{"formula": "MgGaAl", "sg": "Pnma", "xc": "r2SCAN", "unscreened free-electron (Drude) plasma energy [eV]": 5.18, "smallest eigenvalue of the unscreened plasma frequency tensor [eV]": 4.14, "lowest plasmon frequency [eV]": 14.11, "solar absorptivity of the opaque material [%]": 31, "luminous transmittance T_lum for a 10 nm thin film [%]": 7, "hyperbolic bandwidth [eV]": 0.00}
{"formula": "PrSF", "sg": "P4/nmm", "case": "at 300 K", "xc": "r2SCAN", "phonon frequency at which cumulative κ_lat reaches 50% of the total [cm-1]": 68, "phonon frequency at which cumulative κ_lat reaches 90% of the total [cm-1]": 163}
{"formula": "wurtz-stannite Cu2ZnSiS4", "case": "aluminum on the silicon site (Al_Si), in the growth that favours it most", "xc": "r2SCAN with HSE06 band edges", "ΔEf(q = 0) with the Fermi energy at the VBM [eV]": 1.02, "ΔEf(q = -1) with the Fermi energy at the VBM [eV]": 1.18}
{"formula": "Bi2GeTeO8", "sg": "No. 5", "xc": "HSE06", "calculated Eg (direct) [eV]": 3.80, "calculated energy gap including spin-orbit interaction [eV]": 3.40}
{"formula": "Ti2Nb3CrN6 (titanium niobium chromium nitride)", "sg": "No. 156", "xc": "r2SCAN", "calculated energy band gap [eV]": 0.00}
{"formula": "RbBSe3", "sg": "No. 14", "case": "bromine on the selenium site (Br_Se), site 4e at 0.04 0.69 0.86, in the growth that favours it most", "xc": "r2SCAN+rVV10 with HSE06 band edges", "ΔEf(q = +1) with the Fermi energy at the VBM [eV]": 0.71, "ΔEf(q = 0) with the Fermi energy at the VBM [eV]": 1.50, "ΔEf(q = -1) with the Fermi energy at the VBM [eV]": 2.87}
{"formula": "Cs3Ba4(CO3)3F5", "sg": "No. 186", "xc": "r2SCAN", "formation energy [eV/atom]": -2.79}
{"formula": "CsRbNaAs (cesium rubidium sodium arsenide)", "sg": "No. 164", "xc": "r2SCAN+rVV10", "electron DOS mass mde [m_e]": 0.18, "conduction band effective density of states Nc at room temperature [cm^-3]": 1.9e+18, "spacing of the two lowest CBs [eV]": 1.78, "effective mass of holes [m_e]": 3.9, "mdh* [m_e]": 12, "effective density of states in the valence band at room temperature [cm^-3]": 1e+21}
{"formula": "Sc2RhSi3 (scandium rhodium silicide)", "sg": "No. 8", "xc": "r2SCAN", "formation energy [eV/atom]": -0.83}
{"formula": "SnGeSi4", "sg": "No. 156", "case": "neutral silicon antisite on the tin site (Si_Sn) (next to 3 Ge and 1 Si), 36-atom cell", "xc": "HSE06", "density of states within about 0.4 eV of the Fermi energy [states/eV per atom]": 0.016}
{"formula": "NiWO4 (nickel tungsten oxide)", "sg": "No. 109", "xc": "r2SCAN+U", "calculated energy band gap [eV]": 2.72, "experiment": "NiWO4 (P2/c): optical gap 3.0 eV (from a Tauc plot that assumes an indirect gap, at room temperature, by optical absorption, on a platelet of compacted powder)"}
{"formula": "Sr2Pt2Al intermetallic", "sg": "No. 15", "xc": "r2SCAN", "DOS at the Fermi level (SOC included) [per eV per atom]": 0.22}
{"formula": "CaTiPbO5 (calcium titanium lead oxide)", "sg": "No. 2", "xc": "M08-HX", "calculated energy band gap [eV]": 5.69}
{"formula": "LaScO3(100)/Ga(010) interface", "xc": "r2SCAN+rVV10 with HSE06 band edges", "n-type barrier height [eV]": 2.05}
{"formula": "akimotoite (MgSiO3)", "case": "magnesium monovacancy (V_Mg), in the growth that favours it most", "xc": "r2SCAN with HSE06 band edges", "ΔEf(q = -1) with the Fermi energy at the VBM [eV]": 4.93, "ΔEf(q = -2) with the Fermi energy at the VBM [eV]": 7.49}
{"formula": "Sr11Mg2Si10 (strontium magnesium silicide)", "sg": "No. 12", "xc": "r2SCAN", "remark": "metallic, and in good metals electrons carry most of the heat", "ratio of bulk to shear moduli (K/G)": 1.29, "longitudinal speed of sound [km/s]": 5.17, "shear sound velocity [km/s]": 3.19, "average sound speed v_avg [km/s]": 3.52, "Debye temperature [K]": 345, "amorphous limit of the lattice thermal conductivity [W/m-K]": 0.70}
{"formula": "LaRu2Ga5", "sg": "Immm", "xc": "r2SCAN", "principal component of the electric field gradient at the lanthanum site [×10²¹ V/m²]": 9.67, "ηQ(La)": 0.25, "La NQCC (absolute value) [MHz]": 48.2, "position of the highest-frequency peak in the lanthanum NQR spectrum [MHz]": 10.3, "principal component of the electric field gradient at the ruthenium site [×10²¹ V/m²]": -5.18, "ηQ(Ru)": 0.11}
{"formula": "Sc2ZrAs3 (scandium zirconium arsenide)", "sg": "No. 139", "xc": "LAK", "density of states within about 0.2 eV of the Fermi energy [states/eV per atom]": 0.274}
{"formula": "AlGeTe3", "sg": "No. 148", "xc": "r2SCAN+rVV10", "crystal density [g/cm³]": 5.43, "energy above the convex hull of competing phases [meV atom⁻¹]": -6, "cohesive energy (E_coh) [eV/atom]": 3.36}
{"formula": "AgCuSc2O4 (silver copper scandium oxide)", "sg": "No. 187", "xc": "r2SCAN", "highest polar LO phonon frequency [cm-1]": 746}
{"formula": "TiPd2 intermetallic", "sg": "No. 139", "case": "+1.5% uniaxial strain along [100]", "xc": "PBEsol", "density of states within about 0.2 eV of the Fermi energy [states/eV per atom]": 0.644, "Fermi-surface average of vF [10⁵ m/s]": 3.444, "E_strained − E_unstrained [meV atom⁻¹]": -2.291, "axial stress under uniaxial loading (tensile positive) [GPa]": -2.209}
{"formula": "CuPdPt2O6", "sg": "Cmmm", "xc": "r2SCAN+U", "formation energy [eV/atom]": -0.75}
{"formula": "RbIn2Te4", "sg": "P-1", "xc": "r2SCAN+rVV10", "modulus of rigidity (G) [GPa]": 5, "E-modulus [GPa]": 13}
{"formula": "K2PuHfTe4 (potassium plutonium hafnium telluride)", "sg": "No. 10", "xc": "HSE06", "calculated energy band gap [eV]": 0.00}